The first ionisation energy is 6.19 eV for uranium, 6.27 eV for neptunium, 6.03 eV for plutonium, 5.97 eV for americium, 5.99 eV for Cm, 6.20 eV for Bk, 6.28 eV for Cf, 6.37 eV for Es, 6.63 eV for No and 4.96 eV for Lr.